Computed values

Calculations on rhombohedral Ta2VCr3 [R-3m, no. 166] with DFT-r2SCAN yield a theoretical Eg (with SOC) of 0.00 eV.
With r2SCAN+rVV10, we obtain for tetragonal Ba2RhPd3Bi4 [P-4m2, no. 115] a theoretical Eg (with SOC) of 0.00 eV.
With DFT-r2SCAN, we obtain for orthorhombic ScPtZn2 [Pmmn, no. 59] a theoretical Eg (with SOC) of 0.00 eV.
Calculations on trigonal Nb3W2Mo4 [P-3m1, no. 164] with DFT-r2SCAN yield a theoretical Eg (with SOC) of 0.00 eV.
With DFT-HSE06, we obtain for a random solid solution of ZnTi0.375Ge0.625O3 [R-3, no. 148] a theoretical Eg (with SOC) of 4.82 eV.
Calculations on MgCu9Sb2 [R-3m] with DFT-r2SCAN yield a theoretical Eg (with SOC) of 0.00 eV.
With DFT-HSE06, we obtain for Au2P2S6 [C2/m] a theoretical Eg (with SOC) of 0.00 eV.
Calculations on a random solid solution of Al2.5B1.5C3 [R-3m, no. 166] with DFT-HSE06 (remark: The cell didn't keep the structure that is given, since its atoms moved up to 1.0 Å from their sites, so its values are those of a distorted form) yield a theoretical Eg (with SOC) of 1.97 eV.
Calculations on rhombohedral K3Pa3PuTe8 [R-3m, no. 166] with r2SCAN+rVV10 yield a theoretical Eg (with SOC) of 0.00 eV.
Calculations on orthorhombic CaMgPtGa2 [Imm2, no. 44] with DFT-r2SCAN yield a theoretical Eg (with SOC) of 0.00 eV.
With DFT-r2SCAN, we obtain for hexagonal SmAuSn [P63mc, no. 186] (remark: 4f levels left out) a theoretical Eg (with SOC) of 0.00 eV.
Calculations on a random solid solution of GaP0.75As0.25 [P63mc, no. 186] with DFT-HSE06 yield a theoretical Eg (with SOC) of 1.91 eV. In experiments on GaP0.75As0.25 (alloy, F-43m), the band gap is 2.12 eV (300 K, indirect, single-crystal epitaxial film, optical measurement).
Calculations on monoclinic Ra2SrPaO6 [C2/m, no. 12] with DFT-r2SCAN yield a theoretical Eg (with SOC) of 0.00 eV.
Calculations on orthorhombic ScTe2 [Immm, no. 71] with DFT-HSE06 yield a theoretical Eg (with SOC) of 0.00 eV.
Calculations on cubic MnIr2Zn [Fm-3m, no. 225] with DFT-r2SCAN yield a theoretical Eg (with SOC) of 0.00 eV.
Calculations on rhombohedral Ta2CTe2 [R-3m, no. 166] with DFT-HSE06 yield a theoretical Eg (with SOC) of 0.00 eV.
Calculations on Te3Se [Cmmm] with r2SCAN+rVV10 yield a theoretical Eg (with SOC) of 0.00 eV.
Calculations on triclinic AgIrO3 [P-1, no. 2] with DFT-r2SCAN yield a theoretical Eg (with SOC) of 0.00 eV.
With DFT-HSE06, we obtain for a random solid solution of GeS0.25Se0.75 [Pnma, no. 62] a theoretical Eg (with SOC) of 1.41 eV and a theoretical band-gap bowing of 0.04 eV. In the lab, GeS0.25Se0.75 (alloy, Pnma) shows a band gap of 1.27 eV (nanostructure, diffuse reflectance).
Calculations on a random alloy of ScNb0.1Ta0.9O4 [P2/c] with DFT-HSE06 yield a theoretical Eg (with SOC) of 5.52 eV.
With DFT-HSE06, we obtain for a random alloy of HfSe2.667S0.333 [P21/m] a theoretical Eg (with SOC) of 1.01 eV, a theoretical Eg^dir of 1.46 eV and a theoretical band-gap bowing of 0.41 eV.
Calculations on orthorhombic La3Pt3Si7 [Amm2, no. 38] with DFT-r2SCAN yield a theoretical Eg (with SOC) of 0.00 eV.
With DFT-HSE06, we obtain for Cu2CdSiS4 [Pmn21] a theoretical Eg (with SOC) of 2.34 eV. As measured, it has a band gap of 2.45 eV (orthorhombic).
With DFT-r2SCAN, we obtain for orthorhombic Sr5Ca2Sn3N2 [Cmmm, no. 65] a theoretical Eg (with SOC) of 0.00 eV.
Calculations on hexagonal Sc6IrSn2 [P-62m, no. 189] with DFT-r2SCAN yield a theoretical Eg (with SOC) of 0.00 eV.
With DFT-HSE06, we obtain for RbKHgZnAs2 [P3m1] a theoretical Eg (with SOC) of 0.25 eV.
With DFT-r2SCAN, we obtain for orthorhombic Sc2HfNi4Si4 [Immm, no. 71] a theoretical Eg (with SOC) of 0.00 eV.
With DFT-r2SCAN, we obtain for rhombohedral BaAu4In2Al [R-3m, no. 166] a theoretical Eg (with SOC) of 0.00 eV.
Calculations on hexagonal TlMo3Se3 [P63/m, no. 176] with DFT-HSE06 yield a theoretical Eg (with SOC) of 0.00 eV. In the lab, it shows a band gap of 0 eV (a metal, no gap).
With DFT-HSE06, we obtain for a random solid solution of Hf0.9Zr0.1O2 [Pbca, no. 61] a theoretical Eg (with SOC) of 5.84 eV, a theoretical Eg^dir of 6.10 eV and a theoretical band-gap bowing of 0.63 eV.
Calculations on 1T-HfTe2 [P-3m1] with DFT-HSE06 yield a theoretical Eg (with SOC) of 0.00 eV.
With DFT-r2SCAN, we obtain for Ba5Au [P4/mmm] a theoretical Eg (with SOC) of 0.00 eV.